Simulation summary

Formula	Symmetry	Case	Theory	Remark	Result	measured
CsPtSb	P63/mmc	-	PBE	-	volume 35.8 Å³/atom	-
Ti2Al3	P4/m	-	r²SCAN	-	volume 15.9 Å³/atom	-
TiBe12	I4/mmm	-	PBE	-	volume 8.6 Å³/atom	-
spinel Sn3N4	Fd-3m	at 9 GPa	PBE	doubtful	hole mass (harmonic mean over directions) 0.824 m_e	-
ThV2O6	C2/m	-	r²SCAN	-	largest atomic moment 0.74 μB; magnetisation 0.00 T; lead of parallel spins over the best other order -9 meV per magnetic atom	-
cesium ruthenium mercury arsenide CsRuHgAs	P4/nmm	-	phonons alone in r2SCAN, at 300 K	-	mean free path of electrons at 300 K in r2SCAN 6.0 nm	-
SrBeSi	P63/mmc	-	r²SCAN	-	density 3.19 g/cm³; energy above competing phases 43 meV/atom; cohesive energy 3.75 eV/atom; states at Fermi level 0.22 per eV per atom	-
thoreaulite (SnTa2O6)	-	-	HSE06	-	theoretical band gap 3.06 eV	-
intermetallic Na2MnSn	P6/mmm	-	r²SCAN	-	largest atomic moment 4.32 μB; magnetisation 0.00 T; lead of parallel spins over the best other order -89 meV per magnetic atom	-
lithium iron chromium selenide LiFeCr4Se8	F-43m	-	r²SCAN	-	theoretical least direct gap 0.84 eV	-
Sc5Ru3	P63/mcm	-	r2SCAN+rVV10	-	formation energy -0.43 eV/atom	-
NaSbTe2	Cc	-	G0W0 with spin-orbit coupling	-	theoretical band gap 0.95 eV	NaSbTe2 (alloy, Fm-3m): band gap 0.47 eV
gallium aluminum phosphide GaAl2P3	P3m1	-	PET-OMat-S (machine-learned potential)	-	volume 20.9 Å³/atom	-
chalcopyrite MgSiP2	-	-	r2SCAN+rVV10	-	density 2.29 g/cm³; energy above competing phases -78 meV/atom; cohesive energy 3.95 eV/atom	density 2.3 g/cm³ (chalcopyrite, 298 K, X-ray)
Hf3GeO8	P1	-	r²SCAN	-	electronic permittivity 4.45; lowest optical vibration at Γ 80 cm⁻¹; highest vibration at Γ, with the longitudinal shift 800 cm⁻¹; mean frequency of the polar vibrations 241 cm⁻¹	-
zinc blende BP	F-43m	+2.4% biaxial strain in the (001) plane, other dimensions held	GFN1-xTB (tight binding)	-	electron effective mass 0.55 m_e	unstrained BP (zincblende, F-43m): electron mass 0.67 m_e (300 K)